Crystal & Symmetry & Method & Remark & Result & expt. \\
\hline
iron(II) pyroborate (Fe$_{2}$B$_{2}$O$_{5}$) & P-1 & revPBE+D3 & D3 may have made this false & spin moment of Fe 3.38 μB & - \\
gillespite (FeBaSi$_{4}$O$_{10}$) & - & HSE06 & - & spin moment of Fe 3.46 μB & - \\
magnetoplumbite-type BaM & - & HSE06 & - & spin moment of Fe 4.00 μB; spin moment of O 0.39 μB & ordered moment = 4.27 μB (single crystal, for Fe, 4 K, single-crystal neutron diffraction) \\
FeBiBa$_{2}$S$_{5}$ & Pnma & RPBE & - & spin moment of Fe 3.35 μB & ordered moment = 3.78 μB (for Fe, at a low temperature, by neutron diffraction, on a powder) \\